tetragonal TaPbNO₂ (P4mm) was studied in SCAN (remark: doubtful), where its effective mass of electrons equals 0.58 m₀.
Within r2SCAN+rVV10, InBr3 (C2/m) is found to have an effective mass of electrons of 0.48 m₀.
Within DFT (r2SCAN), monoclinic GaInZn₂O₅ (Cm) is found to have an effective mass of electrons of 0.24 m₀. Experimentally, GaInZn2O5 (P63/mmc) has an electron mass of 0.2 m_e (Seebeck coefficient against carrier density).
tetragonal AlZn₂NaTe₄ (I4̄2m) was studied in r2SCAN+rVV10, where its effective mass of electrons equals 0.17 m₀.
triclinic C₁₁H₁₂Cl₃NO₃ (P1̄) was studied in r2SCAN+rVV10, where its effective mass of electrons equals 3.60 m₀.
orthorhombic ordered Cd₀.₅Hg₀.₅S (Pna2₁) (under biaxial strain of +0.75% in the (001) plane) was studied in mTASK, where its effective mass of electrons equals 0.16 m₀.
Within r2SCAN+rVV10, Rb2CuPuBr6 (C2/m) is found to have an effective mass of electrons of 19.00 m₀.
orthorhombic MgRb₂Br₃Cl (Immm) was studied in r2SCAN+rVV10, where its effective mass of electrons equals 0.37 m₀.
triclinic MnP₃O₉ (P1̄) was studied in r2SCAN+U, where its effective mass of electrons equals 13.00 m₀.
BaSrS2 (P4/nmm) was studied in r2SCAN+rVV10, where its effective mass of electrons equals 0.47 m₀.
monoclinic RbC₂AsO₆ (C2/c) was studied in DFT (r2SCAN), where its effective mass of electrons equals 6.00 m₀.
monoclinic ordered In₀.₄Ga₀.₆P (Cm) was studied in DFT (r2SCAN), where its effective mass of electrons equals 0.11 m₀.